| Crystal | Symmetry | Theory | Result | measured |
|---|---|---|---|---|
| TiTa2InB4 | Pmmm | DFT-r2SCAN | shear modulus μ 109 GPa; modulus of elasticity 274 GPa | - |
| cobalt chromite spinel | - | r²SCAN+U | shear modulus μ 82.5 GPa; modulus of elasticity 217 GPa; Poisson's ratio (μ) 0.32; crystallographic density D<sub>x</sub> 5.18 g/cm3; bulk modulus under hydrostatic loading 198 GPa; universal elastic anisotropy (A<sub>U</sub>) 0.38 | density = 5.14 g/cm³ (298 K), bulk modulus = 209 GPa (powder, synchrotron XRD in diamond anvil cell) |
| Zn3InAlSe6 | R3 | r²SCAN+rVV10 | shear modulus μ 24.4 GPa; modulus of elasticity 62.5 GPa; Poisson's ratio (μ) 0.28; crystallographic density D<sub>x</sub> 5.04 g/cm3; bulk modulus under hydrostatic loading 47.2 GPa; universal elastic anisotropy (A<sub>U</sub>) 0.25 | - |
| Sr2Bi | I-42d | DFT-r2SCAN | shear modulus μ 15 GPa; modulus of elasticity 36 GPa | - |
| Gd3Sc2Ga3O12 | Ia-3d | DFT-r2SCAN | shear modulus μ 80 GPa; modulus of elasticity 207 GPa | Young's modulus = 205 GPa (garnet, single crystal) |
| ThAsN | P2<sub>1</sub>/m | DFT-r2SCAN | shear modulus μ 28 GPa; modulus of elasticity 73 GPa | - |
| MgAl3GeN5 | P21 | DFT-r2SCAN | shear modulus μ 115 GPa; modulus of elasticity 287 GPa | - |
| CoFeSi | C2/m | DFT-r2SCAN | shear modulus μ 100 GPa | - |
| WSr<sub>2</sub>O<sub>5</sub> | C2/c | DFT-r2SCAN | shear modulus μ 55.8 GPa; modulus of elasticity 140 GPa; Poisson's ratio (μ) 0.26; crystallographic density D<sub>x</sub> 6.22 g/cm3; bulk modulus under hydrostatic loading 92.9 GPa; universal elastic anisotropy (A<sub>U</sub>) 1.3 | - |
| Al<sub>2</sub>Au<sub>6</sub>Ag | Amm2 | DFT-r2SCAN | shear modulus μ 24.5 GPa; modulus of elasticity 67.8 GPa; Poisson's ratio (μ) 0.38; crystallographic density D<sub>x</sub> 13.6 g/cm3; bulk modulus under hydrostatic loading 94.5 GPa; universal elastic anisotropy (A<sub>U</sub>) 0.95 | - |
| Ga<sub>2</sub>Ti<sub>6</sub>C | P-62m | DFT-r2SCAN | shear modulus μ 99.8 GPa; modulus of elasticity 243 GPa; Poisson's ratio (μ) 0.22; crystallographic density D<sub>x</sub> 5.48 g/cm3; bulk modulus under hydrostatic loading 144 GPa; universal elastic anisotropy (A<sub>U</sub>) 0.16 | - |
| FeCu<sub>4</sub>S<sub>4</sub> | I-42m | DFT-r2SCAN | shear modulus μ 34.9 GPa; modulus of elasticity 92.1 GPa; Poisson's ratio (μ) 0.32; crystallographic density D<sub>x</sub> 4.86 g/cm3; bulk modulus under hydrostatic loading 85.4 GPa; universal elastic anisotropy (A<sub>U</sub>) 0.31 | - |
| Sc2Ni2Ga | Immm | DFT-r2SCAN | shear modulus μ 43.1 GPa; modulus of elasticity 115 GPa; Poisson's ratio (μ) 0.34; crystallographic density D<sub>x</sub> 5.84 g/cm3; bulk modulus under hydrostatic loading 119 GPa; universal elastic anisotropy (A<sub>U</sub>) 1.7 | - |
| Al<sub>7</sub>Au<sub>2</sub>Y<sub>3</sub> | Cmmm | DFT-r2SCAN | shear modulus μ 58.9 GPa; modulus of elasticity 145 GPa; Poisson's ratio (μ) 0.23; crystallographic density D<sub>x</sub> 5.83 g/cm3; bulk modulus under hydrostatic loading 90.5 GPa; universal elastic anisotropy (A<sub>U</sub>) 0.04 | - |
| C<sub>8</sub>H<sub>12</sub>MnN<sub>10</sub>O<sub>2</sub> | Cc | r²SCAN+rVV10 | shear modulus μ 8.4 GPa; modulus of elasticity 22.0 GPa; Poisson's ratio (μ) 0.31; crystallographic density D<sub>x</sub> 1.74 g/cm3; bulk modulus under hydrostatic loading 13.6 GPa; universal elastic anisotropy (A<sub>U</sub>) 3.5 | - |
| Al<sub>2</sub>Cs<sub>2</sub>Sb<sub>2</sub>O<sub>7</sub> | P-3m1 | DFT-r2SCAN | shear modulus μ 24.4 GPa; modulus of elasticity 62.1 GPa; Poisson's ratio (μ) 0.27; crystallographic density D<sub>x</sub> 4.41 g/cm3; bulk modulus under hydrostatic loading 37.7 GPa; universal elastic anisotropy (A<sub>U</sub>) 2.5 | - |
| Ga<sub>3</sub>AuRu<sub>2</sub> | P4/mmm | DFT-r2SCAN | shear modulus μ 55.8 GPa; modulus of elasticity 152 GPa; Poisson's ratio (μ) 0.36; crystallographic density D<sub>x</sub> 11.7 g/cm3; bulk modulus under hydrostatic loading 179 GPa; universal elastic anisotropy (A<sub>U</sub>) 0.56 | - |
| Rh<sub>3</sub>Co<sub>2</sub> | C2/m | DFT-r2SCAN | shear modulus μ 93.9 GPa; modulus of elasticity 247 GPa; Poisson's ratio (μ) 0.31; crystallographic density D<sub>x</sub> 11 g/cm3; bulk modulus under hydrostatic loading 218 GPa; universal elastic anisotropy (A<sub>U</sub>) 1.9 | - |
| Chevrel-phase Mo<sub>6</sub>YSe<sub>8</sub> | - | DFT-r2SCAN | shear modulus μ 38.6 GPa; modulus of elasticity 99.7 GPa; Poisson's ratio (μ) 0.29; crystallographic density D<sub>x</sub> 6.97 g/cm3; bulk modulus under hydrostatic loading 75.9 GPa; universal elastic anisotropy (A<sub>U</sub>) 1.1 | - |
| IrRhLa<sub>2</sub>B<sub>2</sub>N<sub>2</sub> | P-4m2 | DFT-r2SCAN | shear modulus μ 77.4 GPa; modulus of elasticity 204 GPa; Poisson's ratio (μ) 0.32; crystallographic density D<sub>x</sub> 9.14 g/cm3; bulk modulus under hydrostatic loading 183 GPa; universal elastic anisotropy (A<sub>U</sub>) 0.33 | - |
| InMg<sub>2</sub>B<sub>2</sub> | R-3m | DFT-r2SCAN | shear modulus μ 49 GPa; modulus of elasticity 124 GPa | - |
| IrTi<sub>3</sub>N | Imma | DFT-PBEsol | shear modulus μ 88 GPa; modulus of elasticity 232 GPa | - |
| RuZnO<sub>4</sub> | P2/c | DFT-r2SCAN | shear modulus μ 61.6 GPa; modulus of elasticity 164 GPa; Poisson's ratio (μ) 0.33; crystallographic density D<sub>x</sub> 6.01 g/cm3; bulk modulus under hydrostatic loading 159 GPa; universal elastic anisotropy (A<sub>U</sub>) 0.48 | - |
| V3MoO6 | R32 | DFT-r2SCAN | shear modulus μ 61 GPa; modulus of elasticity 168 GPa | - |
| B3 magnesium telluride | - | DFT-r2SCAN | shear modulus μ 14 GPa; modulus of elasticity 36 GPa | - |
| WVB<sub>2</sub> | Pmc2<sub>1</sub> | DFT-r2SCAN | shear modulus μ 223 GPa; modulus of elasticity 546 GPa; Poisson's ratio (μ) 0.22; crystallographic density D<sub>x</sub> 11 g/cm3; bulk modulus under hydrostatic loading 327 GPa; universal elastic anisotropy (A<sub>U</sub>) 0.13 | - |
| Sc<sub>6</sub>GeAs<sub>3</sub>S<sub>2</sub> | C2/m | DFT-r2SCAN | shear modulus μ 61.3 GPa; modulus of elasticity 150 GPa; Poisson's ratio (μ) 0.23; crystallographic density D<sub>x</sub> 4.43 g/cm3; bulk modulus under hydrostatic loading 92.0 GPa; universal elastic anisotropy (A<sub>U</sub>) 0.39 | - |
| Pd<sub>5</sub>Mg<sub>3</sub> | Cmmm | DFT-r2SCAN | shear modulus μ 43.6 GPa; modulus of elasticity 117 GPa; Poisson's ratio (μ) 0.34; crystallographic density D<sub>x</sub> 8.16 g/cm3; bulk modulus under hydrostatic loading 123 GPa; universal elastic anisotropy (A<sub>U</sub>) 2.3 | - |
| MgCu2Ga | P63/mmc | DFT-r2SCAN | shear modulus μ 59 GPa; modulus of elasticity 147 GPa | - |
| C<sub>6</sub>H<sub>5</sub>O<sub>4</sub>N<sub>3</sub> | P-1 | r²SCAN+rVV10 | shear modulus μ 5 GPa; modulus of elasticity 14 GPa | - |
| SrMnS<sub>2</sub>O<sub>8</sub> | R-3 | r²SCAN+U | shear modulus μ 34.5 GPa; modulus of elasticity 87.8 GPa; Poisson's ratio (μ) 0.27; crystallographic density D<sub>x</sub> 3.81 g/cm3; bulk modulus under hydrostatic loading 62.7 GPa; universal elastic anisotropy (A<sub>U</sub>) 0.51 | - |
| TiSc<sub>3</sub> | Imm2 | DFT-r2SCAN | shear modulus μ 35.1 GPa; modulus of elasticity 88.8 GPa; Poisson's ratio (μ) 0.26; crystallographic density D<sub>x</sub> 3.29 g/cm3; bulk modulus under hydrostatic loading 62.7 GPa; universal elastic anisotropy (A<sub>U</sub>) 0.19 | - |